Calculated properties

r2SCAN+rVV10 predicts that CaCeAc2P4 in P2/m has a mean atomic volume of 27.7 Å³/atom. r2SCAN+rVV10 gives SrSn3Se4 in Cmmm a solar energy absorption of an opaque layer of 55 %, a luminous transmittance of a 10 nm thick film of 23 %, a spectral extent of optical hyperbolicity of 0.00 eV and an average interband dielectric loss factor ε″ over the 800–2500 nm band of 7.6. r²SCAN gives berthierite (FeSb2S4) in Pnma a longitudinal elastic wave velocity of 3.68 km/s, a shear wave velocity of 2.18 km/s and a Debye temperature TD of 250 K. In the lab, it shows a Debye temperature of 247 K (orthorhombic berthierite, ceramic, calorimetric, heat capacity below 6 K). r2SCAN+rVV10 gives C8H8F6N2O4S2 in Cc a number of electrons in occupied 2p states per N atom of 3.0, a mean energy of the filled nitrogen 2p states measured from the valence band edge of -5.57 eV, a number of electrons in occupied 3p states per S atom of 1.7, a mean energy of the filled sulfur 3p states measured from the valence band edge of -6.83 eV, a number of electrons in occupied 2p states per F atom of 5.1 and a mean energy of the filled fluorine 2p states measured from the valence band edge of -6.03 eV. r²SCAN predicts that Ti6MnFe5 in Cmmm has a Fermi-level density of states of 0.22 per eV per atom. r²SCAN gives Ca3Ti2O7 in Cmcm a mean atomic volume of 11.9 Å³/atom. r²SCAN predicts that Y3Ru2Pd in P4/mmm has an Y 4d partial density of states at the Fermi level per eV per Y atom of 0.36, a Ru 4d partial density of states at the Fermi level per eV per Ru atom of 0.29 and a Pd 4d partial density of states at the Fermi level per eV per Pd atom of 0.079. r²SCAN predicts that CoPt6Zn in P4/mmm has a CIELAB lightness L* of 86, an a* value of 1, a b* value of 4 and a chroma (C*ab) of 4.